DFT results

ordered MgSe$_{0.8}$S$_{0.2}$ (space group #36); HSEsol; calculated minimum direct energy gap 3.66 eV; crystallographic density D$_{x}$ 3.11 g/cm^3; ΔE vs. competing phases 33 meV atom⁻¹
Na$_{2}$ScNpTe$_{4}$ (space group #10); HSE; calculated minimum direct energy gap 1.45 eV
Be$_{3}$Mn$_{4}$Ge$_{3}$O$_{12}$S (space group #218); HSE; calculated minimum direct energy gap 4.11 eV
Cs3Rh2F9 (space group P63/mmc); r²SCAN; calculated minimum direct energy gap 2.24 eV
Cs2Ba3(P2O7)2 (space group P212121); B3LYP; calculated minimum direct energy gap 6.63 eV
K$_{2}$LiSbS$_{4}$ (space group #121); HSE; calculated minimum direct energy gap 3.53 eV; calculated band-gap energy (incl. SOC) 3.48 eV; calculated direct band gap with SOC 3.52 eV
K2TeI6 (space group P21/c); HSE; calculated minimum direct energy gap 2.42 eV; calculated band-gap energy (incl. SOC) 1.90 eV; calculated direct band gap with SOC 1.96 eV [experiment: optical gap = 1.38 eV (optical)]
AgSc2O2(PO4) (space group P-1); r²SCAN+rVV10; calculated minimum direct energy gap 2.96 eV
ZnMn$_{2}$Cl$_{6}$ (space group #15); HSE; calculated minimum direct energy gap 4.99 eV
NiNb2N4 (space group C2/m); r²SCAN; calculated minimum direct energy gap 0.97 eV
Cs$_{3}$Bi$_{2}$I$_{6}$Cl$_{3}$ (space group #164), geometry: r2SCAN-rVV10; DD-r²SCANH with spin-orbit coupling; calculated minimum direct energy gap 2.72 eV [experiment: optical gap = 2.07 eV]
CuAlTe$_{2}$ (copper aluminum ditelluride) (space group #122); HSE06+D3; calculated minimum direct energy gap 2.26 eV; crystallographic density D$_{x}$ 5.46 g/cm^3; ΔE vs. competing phases -46 meV atom⁻¹ [experiment: band gap = 2.06 eV (chalcopyrite, 300 K), density = 5.5 g/cm³ (chalcopyrite)]